Simulation summary

HSE06 gives orthorhombic RbLi₂BrCl₂ (Immm, No. 71) (-1.6% [010] uniaxial strain) an average volume per atom of 24.7 Å^3/atom.

r²SCAN predicts that hexagonal manganese cobalt arsenide (MnCoAs) (P6̄2m, No. 189) has an optical reflectivity R at 450 nm of 52 %, an optical reflectivity R at 550 nm of 51 %, an optical reflectivity R at 633 nm of 52 % and an optical reflectivity R at 650 nm of 52 %.

r2SCAN+SOC gives rhombohedral calcium molybdenum oxide (Ca₃MoO₆) (R3̄, No. 148) a magnitude of the valence-band spin splitting of 0.00 meV, a linear-in-k valence-band spin-splitting parameter of 0.00 eV Å, a spin-orbit-induced spin splitting in the conduction band of 0.00 meV and a SOC-induced spin-splitting parameter α (conduction band) of 0.00 eV Å.

r²SCAN predicts that monoclinic barium strontium gold oxide (BaSrAuO₃) (C2/m, No. 12) has an E_hull of 78 meV/atom, a cohesive energy (E_coh) of 4.68 eV/atom and a density of 7.56 g/cm3.

r2SCAN+rVV10 predicts that monoclinic barium strontium indium arsenide (Ba₂SrIn₂As₄) (C2/m, No. 12) has an rms vibrational amplitude of Ba in the a direction at 298 K of 0.115 Å, a Ba rms displacement from equilibrium along b, ⟨u_b²⟩^(1/2), at 298 K of 0.115 Å, a r.m.s. amplitude of thermal vibration of Ba along the c-axis at T = 298 K of 0.114 Å, an rms vibrational amplitude of Sr in the a direction at 298 K of 0.106 Å, a Sr rms displacement from equilibrium along b, ⟨u_b²⟩^(1/2), at 298 K of 0.097 Å and a r.m.s. amplitude of thermal vibration of Sr along the c-axis at T = 298 K of 0.105 Å.

r²SCAN predicts that MnW2B4 (Immm) has a total magnetic moment per atom of 0.43 μB/atom.

r²SCAN gives orthorhombic Sc-Zr-Al compound Sc₁₄ZrAl (Amm2, No. 38) an interstitial electron count per f.u. of 0.77.

BEEF-vdW predicts that wurtzite CdSe (P6₃mc, No. 186) ((101̄0) in-plane biaxial strain of -1%) has a calculated minimum direct band gap of 0.544 eV. Experiment gives unstrained CdSe (α, P63mc) a band gap of 1.74 eV (298 K).

LDA predicts that YScB4 (P6/mmm) has an average volume per atom of 10.5 Å^3/atom.

r²SCAN gives rutile GeO₂ (P4₂/mnm, No. 136) (300 K) a force from third-order IFCs as % of that from second-order IFCs at classical thermal displacements of 11, a percentage of the inverse lifetime of heat-carrying phonons due to four-phonon collisions of 3 and a Wigner coherence term as a percentage of total κL of 1.

PBEsol gives hexagonal strontium silver antimonide (SrAgSb) (P6̄m2, No. 187) an electronic density of states near the Fermi level (within about 0.2 eV) of 0.167 states/eV per atom, a shear modulus (VRH average) of 29.72 GPa, an isotropic Young's modulus in the Voigt–Reuss–Hill (VRH) scheme of 74.37 GPa, an elastic modulus C11 of 122.0 GPa, an elastic modulus C12 of 48.47 GPa and an elastic modulus C13 of 23.01 GPa.

r2SCAN+SOC gives valence-band holes in monoclinic strontium tungsten oxide (Sr₃WO₆) (C2/m, No. 12) a highest power factor normalised by the relaxation time at 300 K of 13 ×10¹⁰ W/(m K² s), a highest power factor normalised by the relaxation time at 600 K of 24 ×10¹⁰ W/(m K² s) and a highest power factor normalised by the relaxation time at 900 K of 27 ×10¹⁰ W/(m K² s).

r2SCAN+U+rVV10 predicts that rhombohedral cesium thallium vanadium chloride (CsTl₂VCl₆) (R3̄, No. 148) has a density of states effective mass for electrons of 4.1 mₑ, an effective DOS Nc (T = 300 K) of 2.1e+20 cm^-3, an energy separation to the next conduction band of the same spin of 1.54 eV, an energy offset to the CBM of the other spin channel of 1.23 eV, a hole mass of 5.9 mₑ and a hole density-of-states effective mass of 7.5 mₑ.

EAM (force field) gives hexagonal Pt-Cu compound PtCu₅ (P6̄2m, No. 189) an elastic modulus C44 of 40.51 GPa, a VRH Poisson's ratio of 0.334, a polycrystalline longitudinal sound velocity of 4.223 km/s, a polycrystalline shear wave velocity of 2.107 km/s and a Debye temperature from elastic constants of 309.8 K.

r2SCANh predicts that monoclinic BiMg₁₆As₇N₂₄ (Pm, No. 6) has a total magnetic moment per atom of 0.00 μB/atom.

r²SCAN gives tetragonal Zn-Al compound Zn₅Al₂ (P4/mbm, No. 127) an unscreened Drude ħω_p of 7.72 eV, a lowest principal unscreened plasma frequency of 6.35 eV, a lowest plasmon energy of 13.14 eV, a quasi-static Q_LSPR (−ε1/ε2) at 633 nm of 1.5, a solar absorptivity of the opaque material of 15 % and a luminous transmittance T_lum for a 10 nm thin film of 11 %.

HSE06 predicts that a Si–Si defect pair (Si_Hf–Si_Hf) in hafnon (HfSiO₄) has a binding energy for Si_Hf• + Si_Hf• -> (Si_Hf–Si_Hf)•• (positive means attraction) of 1.64 eV, a binding energy for Si_Hf× + Si_Hf• -> (Si_Hf–Si_Hf)• (positive means attraction) of 1.39 eV, a binding energy for Si_Hf× + Si_Hf× -> (Si_Hf–Si_Hf)× (positive means attraction) of 0.98 eV and a binding energy for Si_Hf′ + Si_Hf′ -> (Si_Hf–Si_Hf)′′ (positive means attraction) of 3.29 eV.

r²SCAN gives orthorhombic rubidium europium fluoride (RbEu₂F₇) (Cmmm, No. 65) an E_hull of 58 meV/atom, a cohesive energy (E_coh) of 4.88 eV/atom and a density of 4.70 g/cm3.

r2SCAN+U gives monoclinic calcium gadolinium molybdenum oxide (Ca₂GdMoO₆) (P2₁/c, No. 14) a Curie-Weiss temperature θCW of 0.49 K.

PBEsol gives hexagonal BaTiSe₃ (+2% [0001] uniaxial strain) an average volume per atom of 25.0 Å^3/atom.

r²SCAN gives monoclinic lithium cadmium zirconium selenide (Li₂CdZrSe₄) (P2/m, No. 10) a density of states effective mass for electrons of 1.1 mₑ, an effective DOS Nc (T = 300 K) of 2.9e+19 cm^-3, a splitting between the lowest and second-lowest conduction bands of 1.06 eV, a hole mass of 0.63 mₑ, a hole density-of-states effective mass of 1.6 mₑ and a valence band effective density of states Nv at 300 K of 5e+19 cm^-3.

PBEsol predicts that monoclinic titanium telluride (Ti₅Te) (C2/m, No. 12) has a lowest ω_opt(Γ) (< 0 if imaginary) of 109.5 cm⁻¹.

r²SCAN gives rhombohedral Sc₇BCl₁₂ (R3, No. 146) an average volume per atom of 22.1 Å^3/atom. Experimentally, Sc7BCl12 (R-3) has a volume of 21.75 Å³/atom (diffraction).

r2SCAN+rVV10 gives rhombohedral bismuth gallium selenide (Bi₃GaSe₆) (R3̄m, No. 166) a density of 7.44 g/cm3, a signed distance to the hull of all other phases (positive above) of 166 meV/atom, a cohesive energy (E_coh) of 3.02 eV/atom and an electronic DOS g(EF) of 0.37 per eV per atom.